composition & method & conventional cell volume \\
\hline
PbZrO3 (orthorhombic antiferroelectric perovskite, Pbam, 40 atoms per cell, 300 K, Pbam setting, powder XRD) & experiment & 570.6 Å³, or 14.26 Å³ per atom \\